First-principles data

At the r2SCAN+U level, Bi2CoPtO8 in Cmmm, #65 shows an electron occupation of the 5d subshell per platinum atom of 7.5, a DOS-weighted average of E − EF over occupied Pt 5d states of -3.99 eV, an electron occupation of the 2p subshell per oxygen atom of 4.9 and a DOS-weighted average of E − EF over occupied O 2p states of -3.56 eV.

At the PET-OMat-S (machine-learned potential) level, Pb3Sn2SeTe4 in R-3m, #166 (+1.6% biaxial strain in the (11-20) plane) shows a min. optical phonon freq. at Γ (imag. as negative) of -38.47 cm^-1.

At the DFT-HSE06 level, LiYb2Cl5 in C2/c, #15 shows a calculated Eg of 3.8 eV.

According to DFT-r2SCAN, MgAlCrS4 in Imma, #74 has a bulk modulus B of 91 GPa.

According to DFT-HSE06, RbAuI2 in P6_3/mmc, #194 has a calculated minimum direct energy gap of 4.155 eV.

At the r2SCAN+U level, Dy2NiMnO6 double perovskite (at 600 K) shows a median free path ℓ of the phonons that carry heat of 30 nm, a thermal-conductivity-weighted median phonon group velocity of 3.0 km s⁻¹ and a median relaxation time τ of the heat carriers of 7.9 ps.

At the DFT-HSE06 level, migration of the In_Mg–V_Mg pair in MgO in Fm-3m, #225 (rock-salt, singly negative) shows a migration barrier for 3D diffusion of 2.27 eV and a highest TS energy among impurity hops of 2.27 eV.

At the r2SCAN+rVV10 level, KMnBi in P4/nmm, #129 shows a root-mean-square displacement of K along one axis at 0 K of 0.064 Å, a root-mean-square displacement of Mn along one axis at 0 K of 0.051 Å and a root-mean-square displacement of Bi along one axis at 0 K of 0.037 Å.

At the DFT-r2SCAN level, thiospinel ZnCo2S4 shows a F_vib(50 K) of 51 meV per atom, a F_vib(100 K) of 50 meV per atom, a F_vib(200 K) of 40 meV per atom, a F_vib(298 K) of 22 meV per atom, a F_vib(600 K) of -74 meV per atom and a F_vib(1000 K) of -259 meV per atom.

Measurements on Ag2Mo2O7 (P-1) find a volume of 13.37 Å³/atom (diffraction). According to BLYP, Ag2Mo2O7 in P-1 (remark: it relaxed far from the starting structure) has an average volume per atom of 16 Å³ per atom.

At the r2SCAN+rVV10 level, C12H6Li2O4 in P2_1/c, #14 shows a convex hull distance ΔE_hull of 140 meV per atom, a cohesive energy of the solid of 5.61 eV/atom and a density of 1.69 g cm⁻³.

In experiments on Al2O3 (R-3c), the volume is 8.47 Å³/atom (diffraction). At the DFT (LDA) level, Al2O3 in R-3, #148 shows an average volume per atom of 9 Å³ per atom.

According to r2SCAN with HSE06 band edges, a Li-for-Mg substitution (Li_Mg) in double perovskite Ca2MgWO6 has a number of unpaired electrons in the +3 charge state of 0.00, a number of unpaired electrons in the 0 charge state of 1 and a number of unpaired electrons in the -1 charge state of 0.00.

According to DFT-r2SCAN, La3WN5 in I4/mcm, #140 has an Eg (r2SCAN, no SOC) of 1.08 eV.

At the r2SCAN shifted to the HSE06 gap level, HgPuO4 in P2_1/c, #14 shows a principal refractive index at 589 nm (axis inclined 30° to c) of 2.05, a refractive index at 589 nm for light polarized along b of 2.23 and a 589 nm refractive index along an indicatrix axis inclined at 52° to a of 2.56.

At the r2SCAN with HSE06 band edges level, Al on Ti's site in Ti2SnO6 in P-31m (remark: further charges may be stable) shows a zero-phonon line for electron capture in charge state 0 of 2.62 eV, a structural relaxation energy after a defect of charge 0 captures an electron of 1.08 eV, an average phonon energy for electron capture in charge state 0 of 56 meV, a lower bound on the Huang–Rhys factor S for electron capture in charge state 0 of 19.3, a classical electron capture barrier ΔEb (initial charge 0) of 0.56 eV and a PL band maximum ħω_max for radiative capture of a CBM electron in charge state 0 of 1.55 eV.

At the DFT-r2SCAN level, wurtz-stannite AgCd2GaSe4 in Pmn21 shows a min. optical phonon freq. at Γ (imag. as negative) of 29.23 cm^-1.

At the DFT-r2SCAN level, CaAl2S4 in Fddd, #70 shows a shear modulus G of 26.9 GPa, a modulus of elasticity of 67.9 GPa, a Poisson's ratio ν of 0.26, a density of 2.41 g cm⁻³, a bulk modulus of elasticity of 46.3 GPa and an elastic anisotropy (universal index) of 0.92.

According to DFT-PBEsol, BaKNiF6 in P312, #149 has a DOS near EF (about ±0.2 eV) of 0.561 states/eV per atom, a near-EF spin polarization of 100 % and a highest spin magnetic moment among all atomic sites of 0.783 Bohr magnetons.

According to r2SCAN+rVV10, C11H11FN2O in P2_1, #4 has an avg. Bader vol. (C) of 9.5 Å³, an avg. Bader vol. (H) of 6.0 Å³, an avg. Bader vol. (O) of 16.4 Å³, an avg. Bader vol. (N) of 13.2 Å³ and an avg. Bader vol. (F) of 16.4 Å³.

According to DFT-r2SCAN, K2InPu3O12 in C2, #5 has an E_form of -2.4 eV/atom.

At the DFT-r2SCAN level, Bi2WO6 in Aea2 shows an avg. Bader vol. (Bi) of 18.6 Å³, an avg. Bader vol. (W) of 9.0 Å³ and an avg. Bader vol. (O) of 13.2 Å³.

According to rev-vdW-DF2, C4H9N in P2_1/c, #14 (+2.25% shear strain between [100] and [010]) (remark: doubtful: the cell may not be fully relaxed) has a mh* (harmonic average over directions) of 3.360 m_e.

According to DFT-r2SCAN, Sr2IrO3 in Immm, #71 has an average Bader charge of Sr of 1.56 e, an average Bader charge of Ir of 0.75 e and an average Bader charge of O of -1.29 e.